{"compound": "tetragonal RuRh4Pt4", "space_group": "I4/mmm", "method": "DFT-r2SCAN", "Fermi-level density of states g(EF) in the presence of SOC [per eV per atom]": 1.33, "spin-orbit-corrected cohesive energy E_coh [eV atom⁻¹]": 5.33}
{"compound": "orthorhombic Bi2TiO5", "space_group": "Cmcm", "method": "DFT-r2SCAN", "electron DOS effective mass [m_e]": 0.96, "conduction-band effective DOS at 300 K [cm^-3]": 2.4e+19, "energy offset of the second conduction band from the first [eV]": 0.81, "effective mass of holes [m_e]": 1.1, "hole density-of-states effective mass [m_e]": 1.7, "NV (300 K) [cm^-3]": 5.4e+19}
{"compound": "monoclinic C4H6O2N2", "space_group": "Pc", "method": "DFT-HSE06", "calculated minimum vertical gap between the valence and conduction bands [eV]": 6.76, "calculated band gap in the presence of spin-orbit coupling [eV]": 6.48}
{"compound": "monoclinic CaNiGe2O6", "space_group": "P2_1/c", "method": "r2SCAN+U", "conduction-band effective mass [m_e]": 0.40}
{"compound": "cubic HfCo4In", "space_group": "F-43m", "method": "DFT-r2SCAN", "Hf 5d PDOS at EF (states/eV/Hf atom)": 0.69, "Co 3d PDOS at EF (states/eV/Co atom)": 1.58, "In 5s PDOS at EF (states/eV/In atom)": 0.036, "In 5p PDOS at EF (states/eV/In atom)": 0.69}
{"compound": "Al", "space_group": "R-3m", "method": "DFT-PBEsol", "average volume per atom [A^3/atom]": 16.2, "observed": "Al (Fm-3m): volume = 16.60 Å³/atom (diffraction)"}
{"compound": "beta-V2O5", "space_group": "P2_1/m", "system": "ε_biax = -2.4% in the (001) plane", "method": "rVV10", "lowest ω_opt(Γ) (< 0 if imaginary) [cm-1]": 87.79}
{"compound": "tetragonal Fe3Pt12Cu", "space_group": "P4/mmm", "method": "DFT-r2SCAN", "Fermi-level density of states g(EF) in the presence of SOC [per eV per atom]": 0.70, "spin-orbit-corrected cohesive energy E_coh [eV atom⁻¹]": 5.21}